DFT results

CsLi6TaO6 [R-3m, rhombohedral] by r2SCAN + spin-orbit coupling -> electronic band gap at the r2SCAN+SOC level 4.81 eV
C9H10ClCuNO3P [P-1] by r2SCAN + spin-orbit coupling -> electronic band gap at the r2SCAN+SOC level 2.47 eV
Y2SiBr2 [R-3m] by r2SCAN + spin-orbit coupling -> electronic band gap at the r2SCAN+SOC level 0.20 eV
Rb3SrCd2Cl9 [P-3m1, trigonal] by r2SCAN + spin-orbit coupling -> electronic band gap at the r2SCAN+SOC level 3.94 eV
Cd3BeS4 [I-42m, tetragonal] by r2SCAN + spin-orbit coupling -> electronic band gap at the r2SCAN+SOC level 2.13 eV
C14H12CdN4O5S2 [C2/c, monoclinic] by r2SCAN + spin-orbit coupling -> electronic band gap at the r2SCAN+SOC level 2.48 eV
Th2N3H [P3m1, trigonal] by r2SCAN + spin-orbit coupling -> electronic band gap at the r2SCAN+SOC level 1.68 eV
CuScSnTe3 [Pnma, orthorhombic] by r2SCAN + spin-orbit coupling -> electronic band gap at the r2SCAN+SOC level 0.30 eV
LiAlP4O12 [Pbcn, orthorhombic] by r2SCAN + spin-orbit coupling -> electronic band gap at the r2SCAN+SOC level 6.72 eV
C10H13N3O7 [P21, monoclinic] by r2SCAN + spin-orbit coupling -> electronic band gap at the r2SCAN+SOC level 2.53 eV
Ag4RhF7 [F-43m] by r2SCAN + spin-orbit coupling -> electronic band gap at the r2SCAN+SOC level 0.63 eV
LiCu3TiSe4 [P-43m, cubic] by r2SCAN + spin-orbit coupling -> electronic band gap at the r2SCAN+SOC level 1.46 eV [measured: band gap 1.86 eV (powder, diffuse reflectance)]
Ba6As2NBr3 [C2/m, monoclinic] by r2SCAN + spin-orbit coupling -> electronic band gap at the r2SCAN+SOC level 1.38 eV
Bi2Cu2HfO4S2 [I4/mmm] by r2SCAN + spin-orbit coupling -> electronic band gap at the r2SCAN+SOC level 0.45 eV
YAgOTe [P4/nmm, tetragonal] by r2SCAN + spin-orbit coupling -> electronic band gap at the r2SCAN+SOC level 1.62 eV
C12H19BiN2O4S [Pc, monoclinic] by r2SCAN + spin-orbit coupling -> electronic band gap at the r2SCAN+SOC level 3.94 eV